Computed values

| Compound | Space group | Case | Functional | Remark | Result | expt. |
|---|---|---|---|---|---|---|
| Zn₃Ga₇ | C2/m, no. 12 | - | r2SCAN | - | V/N 16.7 Å^3/atom | - |
| La₂Ni₃GaSi₄ | P4̄m2, no. 115 | - | r2SCAN | - | occupation n_4s per Ga atom 1.0; barycentre of the filled part of the Ga 4s band referenced to the Fermi energy -7.85 eV; occupation n_4p per Ga atom 2.3; barycentre of the filled part of the Ga 4p band referenced to the Fermi energy -4.58 eV; occupation n_3p per Si atom 2.9; barycentre of the filled part of the Si 3p band referenced to the Fermi energy -3.44 eV | - |
| Sr2Zn | Pnma | - | r2SCAN | - | degree of spin polarisation at the Fermi energy 16 % | - |
| Sr₅Sn₂Bi₂ | Cmce, no. 64 | - | r2SCAN+rVV10 | - | max. atomic-sphere spin moment ms 0.15 μ_B; energy by which the best altermagnetic configuration is favored over the best non-altermagnetic one -8.0 meV per magnetic atom | - |
| Ac₂MgFeO₆ | C2/m, no. 12 | - | r2SCAN+U | - | mean Bader effective charge QB of Mg 1.75 e; mean Bader effective charge QB of Fe 1.95 e; mean Bader effective charge QB of Ac 2.28 e; mean Bader effective charge QB of O -1.38 e | - |
| YCu7O12 | Im-3 | - | r2SCAN | - | largest atomic magnetic moment 0.76 μ_B; μ0M 0.00 T; energy of the lowest non-ferromagnetic order relative to the ferromagnetic state -101 meV per magnetic atom | - |
| IrCu₄Zn₅ | P4/mmm, no. 123 | - | r2SCAN | - | iridium 5d density of states at the Fermi energy per eV per iridium atom 0.42; copper 3d density of states at the Fermi energy per eV per copper atom 0.068; zinc 3d density of states at the Fermi energy per eV per zinc atom 0.010 | - |
| WMo₂Te₂Se₂S₂ | P3m1, no. 156 | - | r2SCAN+rVV10 | - | occupation n_5p per Te atom 4.0; barycentre of the filled part of the Te 5p band referenced to the Fermi energy -3.45 eV; occupation n_4p per Se atom 4.2; barycentre of the filled part of the Se 4p band referenced to the Fermi energy -3.95 eV; occupation n_3p per S atom 4.3; barycentre of the filled part of the S 3p band referenced to the Fermi energy -4.79 eV | - |
| C₁₈H₁₂N₂O₂ | P1̄, no. 2 | - | r2SCAN+rVV10 | - | calculated band gap Eg 1.31 eV | C18H12N2O2 (P-1): optical gap = 2.1 eV (film, UV-Vis absorption onset) |
| Pt₂AgAu | P2/m, no. 10 | +2% (001) biaxial strain | HISS | - | softest optical mode frequency at q = 0 (negative if unstable) 74.73 cm⁻¹ | - |
| TiAuZnGa | Pmmm | neutral Ga-on-Au antisite, 32-atom cell, from the pure elements | BEEF-vdW | doubtful: it includes the strain energy of another functional's geometry | energy of formation -0.47 eV | - |
| Dy₃Fe₂Si₃ | Cmcm, no. 63 | - | r2SCAN | 4f moments left out | d ln μ/d ln V of the magnetic moment μ 1.12; bulk modulus B 91.7 GPa | - |
| Rb₂ZrClI₄Br | I4mm, no. 107 | - | r2SCAN | doubtful | CBM effective mass 1.28 m_e | - |
| Hf₄CoP | I422, no. 97 | - | PBEsol | - | V/N 17.2 Å^3/atom | - |
| KLi₂AsBr₆ | R3̄, no. 148 | - | r2SCAN+rVV10 | - | valence-band separation Ev1 − Ev2 0.40 eV | - |
| HfZrO₄ | Pc, no. 7 | (Al_Hf + Al_Hf) complex, ordered arrangement of the alloy atoms | HSE06 | shallow levels aren't counted | most negative thermodynamically stable charge state -2 e | - |
| K₂NiWO₂(PO₄)₂ | P4₁2₁2, no. 92 | - | r2SCAN+U | - | V/N 14.1 Å^3/atom | - |
| Ca₂TeSe | R3̄m, no. 166 | - | r2SCAN+rVV10 | - | average on-site IFC (Ca) 71 N/m; average on-site IFC (Te) 85 N/m; average on-site IFC (Se) 75 N/m | - |
| Ca₆SbAs₂I₃ | C2/m, no. 12 | 121Sb Mössbauer resonance | r2SCAN+rVV10 | - | chemical isomer shift of antimony with respect to InSb 1.68 mm/s; signed quadrupole coupling constant (QCC) of Sb -1.84 mm/s; antimony electric field gradient (Vzz) 4.19 ×10²¹ V/m²; asymmetry parameter of the electric field gradient at Sb 0.03 | - |
| Cs2MoOF5 | I4mm | - | PBEsol | - | CBM effective mass 4.96 m_e | - |
| AuGa₂ | Fm3̄m, no. 225 | - | r2SCAN | - | bulk modulus K 87 GPa | - |
| SrCrF5 | P21/c | - | r2SCAN+U | - | V/N 15.4 Å^3/atom | - |
| Pb₂AlTaO₆ | Fm3̄m, no. 225 | - | r2SCAN | - | V/N 12.1 Å^3/atom | - |
| Ba8Rh2N | C2/m | - | r2SCAN+rVV10 | - | V/N 41.4 Å^3/atom | - |